First-principles data

With PBEsol+D3(BJ), we obtain for MgZnSe₂ (No. 115) (6 GPa) a volume of 21.6 Å³ per atom.
Calculations on Hf₂PSe₂ (No. 166) with r²SCAN yield a volume of 22.6 Å³ per atom.
With GGA-PBEsol, we obtain for In₂NSb (No. 156) a volume of 22.0 Å³ per atom.
With SevenNet-0 (machine-learned potential), we obtain for SnCO₂Cl (No. 12) a volume of 19.5 Å³ per atom.
Calculations on Er₂Cu(SO₄)₂(TeO₃)₂ (No. 2) with r2SCAN+U yield a volume of 13.1 Å³ per atom. In experiments on it, the volume is 13.23 Å³/atom (298 K, diffraction).
Calculations on Rb3AuTe (P21/m) with r2SCAN+rVV10 yield a volume of 40.8 Å³ per atom.
Calculations on SrRh₂SiAs (No. 107) with GGA-PBEsol yield a volume of 17.9 Å³ per atom.
Calculations on HfZrPt₂Pd₄ (No. 123) (biaxially strained by +0.8% in the (110) plane) with GGA-PBEsol yield a volume of 15.7 Å³ per atom.
With GGA-PBEsol, we obtain for V₂NbGa₂ (No. 127) a volume of 14.6 Å³ per atom.
Calculations on Cd₂Zn₃S₅ (No. 44) with PET-OMAD-S (machine-learned potential) yield a volume of 21.3 Å³ per atom.
With r²SCAN, we obtain for NaNdP2S6 (P-1) a volume of 23.7 Å³ per atom.
Calculations on Sr2Pd2Au2Si3Ge (C2) with GAM yield a volume of 19.8 Å³ per atom.
With PBEsol+D3(BJ), we obtain for Cs₂Al₂P₂S (No. 12) (biaxially strained by -2% in the (001) plane) a volume of 25.2 Å³ per atom.
Calculations on Pu₂Tc₂Ge₂C (No. 12) with r²SCAN yield a volume of 18.1 Å³ per atom.
Calculations on NiNb₂N₄ (No. 71) with r²SCAN yield a volume of 14.4 Å³ per atom.
Calculations on MnRuSi₂ (No. 4) with GGA-PBEsol yield a volume of 12.1 Å³ per atom.
With r2SCAN+U, we obtain for SrY₂NiO₅ (No. 19) a volume of 13.8 Å³ per atom.
Calculations on TiIrRhIn (No. 119) with PET-OMat-S (machine-learned potential) yield a volume of 15.9 Å³ per atom.
With r²SCAN, we obtain for Mg₂Pd₃Zn₄ (No. 12) a volume of 14.8 Å³ per atom.
Calculations on Pb₂IrO₆ (No. 58) with r²SCAN yield a volume of 14.2 Å³ per atom.
Calculations on Pt₃Si (No. 221) with r²SCAN yield a volume of 14.6 Å³ per atom.
Calculations on Al₅P₂As₂Bi (No. 160) (biaxially strained by -0.5% in the (0001) plane) with GGA-PBEsol yield a volume of 23.2 Å³ per atom.
Calculations on rock-salt HfN with PET-OMAD-S (machine-learned potential) yield a volume of 11.4 Å³ per atom. Measurements on it find a volume of 11.53 Å³/atom (diffraction).
With HSE06+D3(BJ), we obtain for C₁₀H₂₄Cu₂N₄O₈ (No. 2) (1 GPa) (remark: not the ground state) a volume of 8.0 Å³ per atom. Measurements on C10H24Cu2N4O8 (P-1) at ambient pressure find a volume of 8.57 Å³/atom (123 K, diffraction).